Within r²SCAN, Fr$_{4}$KF$_{5}$ (#87) is found to have a V/N of 27.2 Å³/atom.

Zr at the Y position ($\mathrm{Zr_{Y}}$) (18-fold site) in Y$_{2}$Pd$_{5}$Cu$_{5}$ (#47) (1/4 substitution) was studied in PBEsol, where its near-Fermi-level density of states (DOS, window half-width ≈ 0.4 eV) equals 0.388 states/eV per atom.

CuSbTe (#164) was studied in r²SCAN, where its net magnetic moment μ equals 0.00 Bohr magnetons per atom.

Sr$_{2}$BiRhO$_{6}$ (#12) was studied in r²SCAN, where its C44 equals 26.6 GPa, its C55 equals 77.0 GPa, its C66 equals 16.7 GPa, its C15 equals 1.9 GPa, its C25 equals -20.1 GPa and its C35 equals -11.1 GPa.

Fr2MgH4 (I4/mmm) was studied in r2SCAN shifted to the HSE06 gap, where its static refractive index n(0) equals 1.89, its high-frequency dielectric constant ε$_{∞}$ equals 3.59, its index of refraction at 589 nm equals 1.96, its optical birefringence (λ → ∞) equals 0.022, its Δn at 589 nm equals 0.025 and its Abbe number equals 20.

Within r²SCAN, moganite (silica) is found to have a V/N of 12.7 Å³/atom. As measured, it has a volume of 12.67 Å³/atom (298 K, diffraction).

Within r2SCANh, RaSr$_{3}$Ti$_{4}$O$_{12}$ (#107) is found to have a computed band gap with SOC of 3.12 eV, a D$_{calc}$ of 5.90 g/cc and a signed distance to the hull of all other phases (positive above) of 15 meV/atom.

β-Ti$_{2}$Se (T = 300 K) was studied in r²SCAN, where its median MFP of heat-carrying phonons equals 43 nm, its median speed of heat-carrying phonons equals 3.2 km/s and its median lifetime of the phonons responsible for heat conduction equals 13 ps.

Li at the Cd position ($\mathrm{Li_{Cd}}$) in ordered Cd$_{0.75}$Zn$_{0.25}$S (#215) was studied in r2SCAN with HSE06 band edges, where its charge-state transition level (+/0) referenced to the VBM equals 0.23 eV, its charge-state transition level (+/0) under the CBM equals 2.10 eV, its charge-state transition level (0/-) referenced to the VBM equals 0.31 eV and its charge-state transition level (0/-) under the CBM equals 2.02 eV.

Within RPBE, kamiokite (Fe$_{2}$Mo$_{3}$O$_{8}$) is found to have a formation energy from the elements of -1.49 eV atom⁻¹.

Sb as a dilute alloying solute in YCu$_{2}$ (#74) was studied in r²SCAN (remark: it replaces Cu; with a chemical potential of -0.25 eV for the replaced atom), where its solution energy referenced to the solute's elemental chemical potential equals -1.45 eV.

Within r2SCAN+rVV10 shifted to the HSE06 gap, CsLiCu2I4 (I222) is found to have a static refractive index n(0) of 1.90, a high-frequency dielectric constant ε$_{∞}$ of 3.61, an index of refraction at 589 nm of 1.96, an optical birefringence (λ → ∞) of 0.055, a Δn at 589 nm of 0.049 and an Abbe number of 21.

ordered GaTe$_{0.75}$S$_{0.25}$ (#186) was studied in r2SCAN+rVV10, where its incompressibility equals 28 GPa.

Within HSE06, the Zr–F complex ($\mathrm{Zr_{In}}$–$\mathrm{F_{i}}$) in cubic indium oxide (remark: F_i can rearrange into a lower defect) is found to have a pairing energy (positive = bound) for ($\mathrm{Zr_{In}}$–$\mathrm{F_{i}}$)$^{•}$ formed from $\mathrm{Zr_{In}}^{•}$ + $\mathrm{F_{i}}^{×}$ of 0.48 eV and a pairing energy (positive = bound) for ($\mathrm{Zr_{In}}$–$\mathrm{F_{i}}$)$^{×}$ formed from $\mathrm{Zr_{In}}^{•}$ + $\mathrm{F_{i}}$′ of 0.78 eV.

Within PBEsol, TlZnRhI$_{6}$ (#149) (constrained to the TlCdRhI$_{6}$ lattice) (remark: without LO-TO splitting) is found to have a highest optical phonon frequency at Γ of 202 1/cm.

EuNb2V2 (P21/c) was studied in r²SCAN, where its formation energy from the elements equals 0.06 eV atom⁻¹.

LaAu$_{2}$ZnGa$_{2}$ (#164) was studied in r²SCAN, where its hyperbolic bandwidth equals 0.00 eV and its average imaginary part of the interband relative permittivity (800–2500 nm) equals 36.

Ti$_{6}$RuAl (#12) was studied in r²SCAN, where its incompressibility equals 129 GPa.

TlCrBr$_{2}$F (#123) was studied in r2SCAN+U+rVV10, where its density of states at the Fermi energy including spin-orbit interaction equals 0.09 per eV per atom.

Within r²SCAN, Nb$_{3}$Rh$_{2}$Ir$_{3}$ (#47) is found to have an Im ε$_{inter}$ at ħω = 3 eV of 27 and an Im ε$_{inter}$ at ħω = 5 eV of 12.

CaMg$_{5}$Pt$_{2}$ (#71) was studied in r²SCAN, where its DOS at the Fermi level equals 0.47 per eV per atom.

Within r²SCAN, Sr4ZrN4 (P-1) (remark: without LO-TO splitting) is found to have a highest optical phonon frequency at Γ of 662 1/cm.

Within r²SCAN, La$_{7}$Pt$_{2}$Te$_{2}$ (#44) is found to have a density of states at the Fermi energy including spin-orbit interaction of 0.85 per eV per atom.

Within HSE06 with spin–orbit coupling, conduction-band electrons in TeSe$_{3}$O (#1) is found to have a Seebeck coefficient at 300 K and a carrier concentration of 1e+18 cm⁻³ of -588 μV K⁻¹, a Seebeck coefficient at 300 K and a carrier concentration of 1e+19 cm⁻³ of -391 μV K⁻¹, a Seebeck coefficient at 300 K and a carrier concentration of 1e+20 cm⁻³ of -206 μV K⁻¹ and a Seebeck coefficient at 300 K and a carrier concentration of 1e+21 cm⁻³ of -68 μV K⁻¹.

CsMnSe$_{2}$ (#122) was studied in r²SCAN, where its formation energy from the elements equals -1.03 eV atom⁻¹.

Within r²SCAN, RbV$_{5}$S$_{8}$ (#8) is found to have a root mean square displacement (RMSD) of S along the crystallographic a axis at 298 K of 0.081 Å, a √⟨u_b²⟩ of S at 298 K of 0.078 Å and a root-mean-square displacement of sulfur along the c axis at 298 K of 0.084 Å.

InGeO$_{3}$ (#15) was studied in r²SCAN (remark: has imaginary modes; without LO-TO splitting), where its highest optical phonon frequency at Γ equals 854 1/cm.

Within r2SCAN+rVV10 with HSE06 band edges, a vacant Y site ($\mathrm{Va_{Y}}$) in CsYCdSe$_{3}$ (#63) (growth conditions giving the lowest defect formation energy) (remark: further charges may be stable) is found to have a defect formation enthalpy with the Fermi energy at midgap of 0.96 eV.

Within r2SCAN+rVV10, SrEu$_{2}$SbI$_{3}$ (#123) is found to have a size of the Eu NMR quadrupolar coupling C$_{Q}$ of 336 MHz, a highest NQR transition frequency for Eu of 101 MHz, an EFG V$_{zz}$ (Sb) of 0.19 ×10²¹ V/m², an asymmetry parameter of the electric field gradient at Sb of 0.00, a size of the Sb NMR quadrupolar coupling C$_{Q}$ of 2.45 MHz and a highest NQR transition frequency for Sb of 0.736 MHz.

Within HSE06, InAl$_{2}$P$_{2}$N (#156) is found to have a computed electronic band gap of 0.79 eV.

Within PBEsol+DMFT, VN$_{2}$F$_{4}$ (#2) is found to have a largest screened d-shell local moment in the paramagnetic phase of 1.954 Bohr magnetons, a max. instantaneous d moment of 2.162 Bohr magnetons and a quasiparticle mass enhancement 1/Z of 1.010.

Ga$_{2}$Al$_{2}$GeO$_{8}$ (#12) (T = 600 K) was studied in r²SCAN, where its lattice thermal conductivity equals 7.9 W/(m·K), its monoisotopic lattice thermal conductivity equals 7.9 W/(m·K), its lattice thermal conductivity including grain-boundary scattering (100 nm grains) equals 5.8 W/(m·K), its lattice component of thermal diffusivity equals 2.2 mm²/s, its volumetric heat capacity at constant volume equals 3.54 MJ/(m³ K) and its specific-heat-weighted anharmonic phonon linewidth in percent of frequency equals 3.0.